Experimental results

formula, source, unit-cell volume [Å³]
"Cs2TiBr6 (vacancy-ordered double perovskite, cubic, Fm-3m, Z = 4, powder XRD)", experimental, 1210
"C7H13ClN2O (P-1, 48 atoms per cell, diffraction)", experimental, 456
"GdPbAu (F-43m, 12 atoms per cell)", experimental, 311
"Rb2B10H6O19 (P-1, Z = 2, diffraction)", experimental, 808
"Rb4V6Te3O24 (R-3c, hexagonal axes, 222 atoms per cell, 296 K, diffraction)", experimental, 3610